HSE run on fairfieldite (Ca2Mn(PO4)2·2H2O) finished: calculated minimum direct band gap = 5.84 eV
r²SCAN run on Zn4InGaO7 [P63/mmc], (11-20) surface, ending in Zn4InGaO7 over Zn4InGaO7 finished: mean of the two principal surface stresses (tension positive) = 0.4 N/m
r²SCAN run on La3Ge7 [Cmmm] finished: density = 6.50 g/cc, ΔE vs. competing phases = 141 meV atom⁻¹, cohesive energy E_c = 4.44 eV atom⁻¹, total density of states (TDOS) at E_F = 0.46 per eV per atom
r²SCAN+U run on Sr2FeO3 [Immm] finished: bulk/shear modulus ratio = 1.80, P-wave velocity V_P = 5.94 km s⁻¹, shear wave velocity = 3.36 km s⁻¹, average acoustic velocity = 3.74 km s⁻¹, Debye temperature θ_D = 451 K, amorphous limit of the lattice thermal conductivity = 1.2 W/m-K
r²SCAN run on La2Rh2In [P4/mbm] finished: La 5d electron count per atom (filled states) = 2.1, DOS-weighted average of E − E_F over occupied La 5d states = -2.28 eV, La 4f electron count per atom (filled states) = 0.2, DOS-weighted average of E − E_F over occupied La 4f states = -1.62 eV, Rh 4d electron count per atom (filled states) = 8.4, DOS-weighted average of E − E_F over occupied Rh 4d states = -2.08 eV
r²SCAN+rVV10 run on CH4LiN3 [P21/c] finished: lithium electric field gradient (V_zz) = 0.07 ×10²¹ V/m², η of the EFG at Li = 0.63, abs(C_Q) for Li = 0.068 MHz, maximum lithium nuclear quadrupole resonance (NQR) frequency = 0.036 MHz, carbon electric field gradient (V_zz) = 3.20 ×10²¹ V/m², η of the EFG at C = 0.70
r²SCAN run on YNiSn [Pnma] finished: total magnetic moment per atom = 0.00 μ_B/atom
MS-PBEl run on PdAuNiSn2 [P3m1], +1% biaxial strain parallel to (10-10), zero out-of-plane strain finished: mean density of states in a window of roughly ±0.2 eV centred on E_F = 0.406 states/eV per atom
HSE run on linnaeite (Co3S4) finished: calculated minimum direct band gap = 2.09 eV
r²SCAN run on Y2AuGa [P4/mmm] finished: interband contribution to ε_2 at 0.5 eV = 25, interband contribution to ε_2 at 0.75 eV = 27, interband contribution to ε_2 at 1 eV = 22, interband contribution to ε_2 at 1.25 eV = 28, interband contribution to ε_2 at 1.5 eV = 32, interband contribution to ε_2 at 2 eV = 20
r²SCAN run on Ti2VC3 [Immm] finished: spectral reflectance R(λ) at 450 nm = 54 %, spectral reflectance R(λ) at 550 nm = 48 %, spectral reflectance R(λ) at 633 nm = 47 %, spectral reflectance R(λ) at 650 nm = 46 %
r²SCAN run on C14 CaMg2 finished: plasma frequency = 4.22 eV, root mean square (RMS) electron velocity on the Fermi surface = 5.89 ×10⁵ m/s, bulk resistivity × electron mean free path = 17.3 ×10⁻¹⁶ Ω m², lowest free-carrier plasma energy = 4.13 eV, largest principal plasma frequency = 4.39 eV, ρ × λ (best axis) = 16.3 ×10⁻¹⁶ Ω m²
r²SCAN run on SrCa4Rh [Immm] finished: Re ε_r at 633 nm wavelength = -5.8, dielectric loss factor ε″ at 633 nm wavelength = 5.5
r²SCAN+rVV10 run on Cs5SiAs3 [Pnma] finished: Cs 5p electron count per atom (filled states) = 5.9, normalized first moment of the occupied Cs 5p projected density of states about the VBM = -9.76 eV, Si 3p electron count per atom (filled states) = 2.6, As 4s electron count per atom (filled states) = 1.7, normalized first moment of the occupied As 4s projected density of states about the VBM = -9.55 eV, As 4p electron count per atom (filled states) = 4.4
r²SCAN+rVV10 run on P63/mmc Er(0001) on P63/mmc WS2(0001) (remark: this method failed a lab check: work of separation) finished: work of separation per unit area = 1.51 J/m2
r²SCAN run on Ca4MgAg5 [P4/mmm] finished: interband contribution to ε_2 at 0.5 eV = 19, interband contribution to ε_2 at 0.75 eV = 11, interband contribution to ε_2 at 1 eV = 11, interband contribution to ε_2 at 1.25 eV = 15, interband contribution to ε_2 at 1.5 eV = 15, interband contribution to ε_2 at 2 eV = 8.5
vdW-DF2 run on Hg3Se2Br2 [C2/m] finished: average volume per atom = 33.7 A^3/atom [measured: volume 28.79 Å³/atom (diffraction)]
r²SCAN+rVV10 with HSE06 band edges run on Sr4BiI5 [C2/m], vacant I site, Wyckoff position 4i (0.33, 0, 0.65) finished: PL band width W(300 K) for hole capture by the 0 state = 0.43 eV
HSE run on Fr2NiPo2 [Immm] finished: calculated minimum direct band gap = 1.46 eV, calculated band gap including spin-orbit coupling = 0.56 eV, calculated minimum vertical band gap in the presence of SOC = 0.83 eV
r²SCAN run on Sr3Al2Si2 [Immm] finished: ΔH_f = -0.48 eV atom⁻¹
r²SCAN+U run on CoMnCrO4 [P4122], at 300 K finished: κ_L along a in a single 100 nm grain = 8.5 W/m-K, κ_L ∥ b (within one 100 nm grain) = 8.5 W/m-K, lattice thermal conductivity along the c axis within a single 100 nm grain = 7.5 W/m-K
HSE06 + SOC run on Ge1−xSnx (x = 0.125)/Ge heterojunction, strained to Ge0.9Sn0.1 (001) finished: CBM of Ge relative to Ge0.875Sn0.125 = 0.137 eV, VBM of Ge0.875Sn0.125 relative to Ge = 0.0670 eV, calculated energy gap of Ge0.875Sn0.125 = 0.280 eV, calculated energy gap of Ge = 0.484 eV
r²SCAN run on Ca5MgTe5S [Cm], biaxial ε_∥ = +0.75%, (100) plane finished: hole conductivity effective mass (directional harmonic mean) = 0.434 mₑ, E_strain = 0.771 meV atom⁻¹, mean in-plane stress σ_∥ (positive = tensile) = 0.581 GPa
r²SCAN run on HfTiO4 [I41md], (110) surface, ending in 2 O over HfTi finished: mean of the two principal surface stresses (tension positive) = 0.1 N/m
r²SCAN+U run on Rb2NaNpBr6 [P21/c] finished: average volume per atom = 36.2 A^3/atom
r²SCAN+rVV10 run on Ir(111)–single-layer TiS3 interface (remark: the sheet didn't stay whole) finished: unrelaxed work of adhesion = 2.63 J/m2, interlayer spacing at the contact = 2.19 Å, work function Φ of the contact = 5.62 eV, vacuum level (VL) shift due to the added sheet = -0.670 eV
r²SCAN with HSE06 band edges run on BaSr2O3 [P-3m1], Li on Sr's site (remark: further charges may be stable) finished: unpaired-electron count n_unp at a net charge of +1 = 0.00, unpaired-electron count n_unp at a net charge of 0 = 1, unpaired-electron count n_unp at a net charge of -1 = 0.00
r²SCAN+rVV10 and r²SCAN run on MgSnAsP [Cc] (remark: signs depend on the cell's orientation) finished: piezoelectric coefficient d11 = 0.2 pC/N, piezoelectric coefficient d12 = -0.4 pC/N, piezoelectric coefficient d13 = -0.1 pC/N, piezoelectric coefficient d15 = -3.0 pC/N, piezoelectric coefficient d24 = 3.1 pC/N, piezoelectric coefficient d26 = 1.9 pC/N
r²SCAN run on Cu2ScO4 [C2/c] finished: largest atomic magnetic moment = 0.57 μB, magnetic polarization J = 0.00 T, E(lowest non-FM order) − E(FM) = -8 meV per magnetic atom
RPBE run on calcite CaCO3 [R-3c] finished: c33 = 76.7 GPa, c44 = 27.7 GPa, c66 = 40.4 GPa [measured: C33 80.1 GPa (calcite, single crystal, 298 K), C44 32.7 GPa (calcite, single crystal, 298 K), C66 43.7 GPa (calcite, single crystal)]
r²SCAN+rVV10 run on La2IrCl [R-3m] finished: wavelength of the dip in reflectivity = 570 nm, reflectance R(λ_dip) = 19 %
optB88-vdW run on HfZrNi2GaSb [Fdd2] (remark: doubtful: it includes the strain energy of another functional's geometry) finished: formation energy referenced to the I-42d phases of Zr2Ni2GaSb and Hf2Ni2GaSb = 0.015 meV atom⁻¹